Calculated properties

CaScTl6 (P4/mmm, #123) was studied in DFT (PBEsol), where its volume equals 26 Å³ per atom.
V2Co3Ga3 (Immm, #71) was studied in DFT (r2SCAN), where its volume equals 12 Å³ per atom.
Within DFT (r2SCAN), MoRh2Al (I4/mmm, #139) (remark: doubtful) is found to have a volume of 14 Å³ per atom.
Within DFT (r2SCAN), HfTiRu2H6 (Amm2, #38) is found to have a volume of 8 Å³ per atom.
TiAu3 (Pm-3m) was studied in BLYP (remark: doubtful), where its volume equals 19 Å³ per atom.
Within optB88-vdW, Cd2PtAg (P4/mmm) is found to have a volume of 18 Å³ per atom.
Within PET-OMAD-S (machine-learned potential), HfTiAsSb (P3m1, #156) (P3m1 order with 25% unlike pairs) is found to have a volume of 20 Å³ per atom.
Within DFT (r2SCAN), Cr4InGeC2 (P-6m2, #187) is found to have a volume of 13 Å³ per atom.
SbF3 (antimony(III) fluoride) (Ama2, #40) (at 0.5 GPa) was studied in HSE06+D3, where its volume equals 16 Å³ per atom. In experiments on SbF3 (Ama2) at ambient pressure, the volume is 16.76 Å³/atom (diffraction).
KRbGa2Te4 (I422) was studied in r²SCANh, where its volume equals 34 Å³ per atom.
FePd6Zn2 (P42/mnm, #136) was studied in DFT (r2SCAN), where its volume equals 14 Å³ per atom.
Cu3Au-type Pt3Sn was studied in DFT (PBEsol), where its volume equals 16 Å³ per atom. In experiments on it, the volume is 16.00 Å³/atom (diffraction).
Within DFT (r2SCAN), ZnGa2Se2S2 (C2) is found to have a volume of 23 Å³ per atom.
Ra9Hg2Se9 (I4/mmm, #139) was studied in r²SCAN+rVV10, where its volume equals 38 Å³ per atom.
Within DFT (r2SCAN), Ni5Pt2Sb (Fmmm, #69) is found to have a volume of 13 Å³ per atom.
Within PBEsol+D3(BJ), CaC2 (I4/mmm) (at 8 GPa) is found to have a volume of 13 Å³ per atom. In experiments on CaC2 (P-1) at ambient pressure, the volume is 16.32 Å³/atom (diffraction).